First-principles data

1. potassium metaniobate (Pm3̄m), +2% [001] uniaxial strain: DFT-HSE06 calculated E_g (direct) 3.502 eV, median of the energy distribution of optical transitions 7.131 eV, elastic strain energy 6.050 meV per atom, longitudinal stress in uniaxial tension (+) or compression (−) 7.393 GPa
2. InCuPbS3 (Ama2): DFT-HSE06 calculated E_g (direct) 1.592 eV
3. Cu₂O₃Zn (Pmmn), (100) face, 3.9 Å thick layer: DFT-HSE06 calculated E_g (direct) 1.027 eV
4. AlN₆Sc₂Y₃ (C2/m): DD-PBE0 calculated E_g (direct) 1.018 eV
5. AsB₂P (P4̄m2), external pressure of 4 GPa: DSH calculated E_g (direct) 1.981 eV
6. Mg2SSe (I-42d): DD-RSH-CAM calculated E_g (direct) 4.680 eV
7. Al₂As₃Ga₂Sb (Cmm2): DFT (LDA) calculated E_g (direct) 0.440 eV
8. Na₂O₄Pd₃ (Immm), +2% [001] uniaxial strain: r2SCAN+D3(BJ) calculated E_g (direct) 0.597 eV
9. BrCl₅Cs₂Ge (I4mm), +1.6% [110] uniaxial strain: HISS calculated E_g (direct) 3.846 eV, elastic strain energy 0.285 meV per atom, longitudinal stress in uniaxial tension (+) or compression (−) 0.180 GPa
10. CdPb₃SeTe₃ (Cm): WC calculated E_g (direct) 0.740 eV
11. As₂Ba₂Sr (P3̄m1), (0001) biaxial strain, ε = -1.5%: M06 calculated E_g (direct) 1.974 eV
12. Ti2Cl3Br3 (Amm2), +3% biaxial strain in the (010) plane, other dimensions held: HSE06+D3(BJ) calculated E_g (direct) 1.658 eV
13. LiNbO3-type magnesium titanium trioxide (R3c), -1.5% [0001] uniaxial strain: DD-r2SCANH calculated E_g (direct) 5.773 eV [observed: unstrained MgTiO3 (R-3): band gap 3.7 eV (298 K)]
14. AgPN2 (I-42d), at 16 GPa: DFT (LDA) calculated E_g (direct) 3.105 eV
15. CdCu₂GeS₃Se (Cm): SCAN+rVV10 calculated E_g (direct) 0.510 eV
16. BiGeK (R3m), cell parameters taken from KGeSb: DFT-HSE06 calculated E_g (direct) 0.480 eV
17. C₆H₂Br₂N₂O (P2₁2₁2₁): GW (G₀W₀@PBEsol) calculated E_g (direct) 4.161 eV
18. CdLuNO (Pmma): rev-vdW-DF2 calculated E_g (direct) 0.616 eV
19. MgSe₃TeZn₃ (R3m): DFT-HSE06 calculated E_g (direct) 1.630 eV, harmonic mean of the directional hole effective masses 0.315 m_e
20. aluminium thiophosphate (I4̄), +1.5% biaxial strain parallel to (001), zero out-of-plane strain: B1WC calculated E_g (direct) 3.805 eV
21. GaB4P4Sb (I-4): DD-r2SCANH calculated E_g (direct) 2.385 eV
22. CdZnSSe (P63mc), -2% biaxial strain in the (10-10) plane: r2SCAN0 calculated E_g (direct) 3.185 eV [observed: Cd0.5Zn0.5S0.5Se0.5 (wurtzite, P63mc): band gap 2.45 eV (film, 300 K, optical transmission)]
23. BGaP₂ (R3m), (0001) biaxial strain, ε = +2%: DFT (LDA) calculated E_g (direct) 1.042 eV
24. α-stannous sulfide (Pnma): DFT-HSE06 calculated E_g (direct) 1.748 eV [observed: smallest direct gap 1.3 eV (orthorhombic, bulk)]